Values from experiment

Q: What conventional cell volume has been measured for XeF2 (tetragonal, I4/mmm, 6 atoms per cell, single crystal, X-ray and neutron diffraction)?
A: 130.1 Å³.

Task: give the experimental result for CoGa2O4 (spinel, Fd-3m, 56 atoms per cell).
Answer: conventional cell volume 573.2 Å³

Q: What conventional cell volume has been measured for Mg3Tb (BiF3 type, Fm-3m, Z = 4)?
A: 388.4 Å³.

Task: give the experimental result for TmNi4B (P6/mmm, 12 atoms per cell, diffraction).
Answer: conventional cell volume 147.4 Å³

Q: What conventional cell volume has been measured for CoP2H14C4N2O6 (C2/c, 116 atoms per cell, 293 K, diffraction)?
A: 1098 Å³.

Q: What conventional cell volume has been measured for CoBW (Pnma, 12 atoms per cell, diffraction)?
A: 122.4 Å³.

Task: give the experimental result for PrNiO3 (Pnma, Z = 4, diffraction).
Answer: conventional cell volume 221.6 Å³

Q: What conventional cell volume has been measured for Ag5Pb2O6 (P-31m, Z = 1)?
A: 195.4 Å³.

Task: give the experimental result for SnZrS3 (Pnma, 20 atoms per cell, diffraction).
Answer: conventional cell volume 472.6 Å³

Task: give the experimental result for Co2FeAl (Heusler, Fm-3m, 16 atoms per cell).
Answer: conventional cell volume 188.1 Å³

Task: give the experimental result for SiC (F-43m, 8 atoms per cell, diffraction).
Answer: conventional cell volume 82.77 Å³

Task: give the experimental result for Li2WO4 (R-3, hexagonal axes, 126 atoms per cell, diffraction).
Answer: conventional cell volume 1715 Å³

Task: give the experimental result for TlClO4 (H0_5 type, cubic, F-43m, 24 atoms per cell, 553 K).
Answer: conventional cell volume 451.2 Å³

Task: give the experimental result for C6H12O3N10 (P-1, Z = 2, 296 K, diffraction).
Answer: conventional cell volume 583.1 Å³

Task: give the experimental result for CeNi4In (MgCu4Sn type, F-43m, 24 atoms per cell).
Answer: conventional cell volume 351.3 Å³

Task: give the experimental result for MnSnPd2 (Fm-3m, Z = 4, diffraction).
Answer: conventional cell volume 260.1 Å³

Task: give the experimental result for ThO2 (cubic, Fm-3m, 12 atoms per cell).
Answer: conventional cell volume 175.3 Å³

Task: give the experimental result for VSe2 (1T, P-3m1, Z = 1, single crystal, 300 K, synchrotron X-ray diffraction).
Answer: conventional cell volume 59.4 Å³

Task: give the experimental result for Cu2MnAl (Fm-3m, 16 atoms per cell).
Answer: conventional cell volume 205.4 Å³

Task: give the experimental result for Ce3Al (P63/mmc, Z = 2, diffraction).
Answer: conventional cell volume 234.2 Å³

Q: What conventional cell volume has been measured for Ag2Se (P212121, Z = 4, powder, 300 K, synchrotron XRD)?
A: 238.5 Å³.

Task: give the experimental result for Cu3Au (ordered, Pm-3m, 4 atoms per cell, chemically ordered, synchrotron powder XRD).
Answer: conventional cell volume 52.91 Å³

Task: give the experimental result for Mn2GeO4 (olivine, Pnma, Z = 4, 300 K, Pnma setting, powder diffraction).
Answer: conventional cell volume 341.4 Å³

Task: give the experimental result for CeZnB5O10 (P21/c, 68 atoms per cell, diffraction).
Answer: conventional cell volume 631.8 Å³